Measured properties

composition	unit cell volume (measured)
Fe3O4 (Fd-3m, Z = 8, diffraction)	592.7 Å³, or 10.58 Å³ per atom
TbCuW2O8 (P-1, 24 atoms per cell, diffraction)	300.6 Å³, or 12.53 Å³ per atom
CoAg3(CN)6 (P-31m, Z = 1, 300 K, neutron powder diffraction)	304.7 Å³, or 19.04 Å³ per atom
C7H4 (R3c, hexagonal axes, Z = 18, 100 K, diffraction)	1803 Å³, or 9.11 Å³ per atom